The first ionization energy of lutetium is 5.43 eV. The first ionization energy of the hafnium atom is 6.83 eV.